crystal, space group, case, functional, remark, result, measured
K4NiAs2, R-3m, -, r2SCAN+rVV10, -, conduction-band density-of-states effective mass 2.8 m_0; effective density of states for electrons at T = 300 K 1.2e+20 per cm³; energy difference from the first conduction band to the next with the same spin 0.16 eV; mh 3.2 m_0; hole density-of-states effective mass 5.4 m_0; 300 K effective density of valence-band states NV 3.1e+20 per cm³, -
In6IrSe2S, P1, -, r2SCAN+rVV10, -, density of electronic states at εF 0.25 per eV per atom, -
CaMg3Ga, P21/m, -, r²SCAN, -, "bare intraband plasma frequency ħω_p 4.06 eV; minimum principal-axis bare plasma energy ħω_p,min 3.62 eV; lowest plasmon excitation energy 11.33 eV; plasmonic figure of merit −ε′/ε″ at 633 nm 0.33; solar absorptivity of the opaque material 32 %; VLT (10 nm film) 19 %", -
MoMnGaN, P-3m1, -, r²SCAN, -, compression modulus 160 GPa, -
amorphous Al0.39Hf0.34Ti0.27O1.805, -, -, r²SCAN, a learned potential made the glass, εs 17.264, -
Sb8Se3S9, P-1, -, r2SCAN+rVV10, -, effective electron mass in the a direction 0.18 m_0; electron effective mass along b 1.0 m_0; me* (⊥ ab) 6.1 m_0, -
Fe3Pb2, R-3m, -, r²SCAN, -, net magnetization 1.46 Bohr magnetons per atom, -
TiIrCu4, F-43m, -1.2% biaxial strain in the (001) plane, r²SCAN, -, average volume per atom 12.3 Å³ per atom, -
PdAuPtSn2, P3m1, -, LDA, -, formation energy -0.33 eV/atom, -
monolayer MgAl2S4 stacked on monolayer MgAl2Se4, -, -, r2SCAN+rVV10, -, areal binding energy 11.9 meV Å⁻²; interlayer distance d 3.58 angstrom; interlayer dipole step -0.00300 eV, -
MoFe3, Fm-3m, -, HSE, -, calculated band gap 0.00 eV, -
CdI2-type PtO2, -, valence-band holes, HSE06 + SOC, -, absolute Seebeck coefficient S(T = 600 K) at doping level N = 1e+18 cm⁻³ 810 μV K⁻¹; absolute Seebeck coefficient S(T = 600 K) at doping level N = 1e+19 cm⁻³ 612 μV K⁻¹; absolute Seebeck coefficient S(T = 600 K) at doping level N = 1e+20 cm⁻³ 413 μV K⁻¹; absolute Seebeck coefficient S(T = 600 K) at doping level N = 1e+21 cm⁻³ 215 μV K⁻¹, -
NiPtAu2Sn6, P21/c, -, r²SCAN, -, ρλ product along the least favorable axis 26.5 ×10⁻¹⁶ Ω m², -
ceria (CeO2), -, H at an interstitial site, r2SCAN with HSE06 band edges, -, (1+/0) donor level above the valence band 3.00 eV; donor ionization energy (1+/0) 0.51 eV, -
Hf2Ru, I4/mmm, on the lattice of Nb2Ru, GGA-PBEsol, -, density of states N(E) averaged over approximately EF ± 0.2 eV 0.796 states/eV per atom; mean carrier speed at the Fermi energy 4.113 10⁵ m/s, -
SbO2F, Cc, Mo on Sb's site, r2SCAN with HSE06 band edges, further charges may be stable, (1+/0) donor level above the valence band 2.73 eV, -
YCuSe2, P21/c, -, r²SCAN, -, VB1–VB2 splitting 0.00 eV, -
RbCdRuBr6, C2, -, r2SCAN+rVV10, -, per-atom electron population of the occupied Br(4p) states 5.5; occupied Br 4p band centre relative to the VBM -2.73 eV, -
AlB3P2As2, P3m1, -, HSE, -, arithmetic mean of the Voigt and Reuss shear moduli 93.14 GPa; Young's modulus (Voigt–Reuss–Hill average) 223.7 GPa; C11 247.8 GPa; C12 58.10 GPa; C13 40.22 GPa; C33 358.8 GPa, -
Sr2CaAl2As4, C2/m, electrons as charge carriers, HSE06 + SOC, -, (S²σ/τ)_max at T = 300 K 6.0 ×10¹⁰ W/(m K² s); (S²σ/τ)_max at T = 600 K 19 ×10¹⁰ W/(m K² s); (S²σ/τ)_max at T = 900 K 37 ×10¹⁰ W/(m K² s), -
Mo(110) coating on rock salt-type TaN(001), -, -, r2SCAN+rVV10, -, wetting angle 83.5 deg; equilibrium interfacial distance d0 2.10 angstrom, -
Nb5Mo3, P4/mmm, at 10 GPa, SevenNet-0 (machine-learned potential), -, average volume per atom 16.7 Å³ per atom, -
BI3, P63/m, at 8 GPa, r2SCAN+D3(BJ), -, average volume per atom 27.3 Å³ per atom, BI3 (P63/m) at ambient pressure: volume 38.48 Å³/atom (diffraction)
P-3m1 HfS2(0001) covered by 4H SiC(0001)A, -, -, r2SCAN+rVV10 with HSE06 band edges, -, valence band offset of the film with respect to the substrate -1.29 eV; conduction band offset of the film with respect to the substrate 0.00 eV, -
1T-ZrTe2, -, -, r2SCAN+rVV10, -, absorption cross section per unit volume of a small sphere in water from 400 to 700 nm 17 μm²/μm³; absorption cross section per unit volume of a small sphere in water from 700 to 1350 nm 4.3 μm²/μm³, -
CaGeTe2, Pm, -, r2SCAN+rVV10, -, "r2SCAN phonon thermal conductivity in the a direction at 300 K from Boltzmann transport theory 3.71 W/m-K; b-axis lattice thermal conductivity at 300 K from the Boltzmann transport equation with r2SCAN 5.27 W/m-K; phonon thermal conductivity along the c axis at 300 K from r2SCAN Boltzmann transport calculations 2.94 W/m-K; phonon mean-free-path at a normalised accumulated thermal conductivity of 0.5 at 300 K (Peierls–Boltzmann equation, r²SCAN) 16.3 nm; isotropic average of the lattice thermal conductivity tensor at 300 K without isotopic disorder (phonon Boltzmann equation, r2SCAN meta-GGA) 4.08 W/m-K; four-phonon scattering rate of heat-carrying phonons normalized to their total rate at 300 K (Boltzmann equation, r2SCAN functional) 13.8 %", -
Y2AlSn2, Immm, -, r²SCAN, -, stiffness coefficient c44 25.7 GPa; stiffness coefficient c55 52.2 GPa; stiffness coefficient c66 40.5 GPa, -
Ca3Y2Pt4, P21/c, -, r²SCAN, -, formation energy -1.06 eV/atom, -
Cd4TeSe3, R3m, -, r2SCAN+rVV10, -, Vzz at the Te nucleus 9.76 ×10²¹ V/m²; ηQ(Te) 0.00, -
Mg2AlBiO6, R3, -, MS-PBEl, -, calculated band gap 1.92 eV, -
MnSnSb, Fddd, -, r2SCAN + SOC, -, MAE density 0.83 MJ/m³; MAE 0.33 meV per magnetic atom; magnetocrystalline anisotropy field μ₀H_A 3.6 T; hardness parameter κ 1.75; theoretical maximum energy product 68 kJ/m³; magnetization due to electron spin 0.58 T, -
Ta6Fe5Ni, Immm, -, r²SCAN, -, distance between the nearest tantalum and iron atoms 2.63 angstrom; distance between the nearest tantalum and nickel atoms 2.66 angstrom, -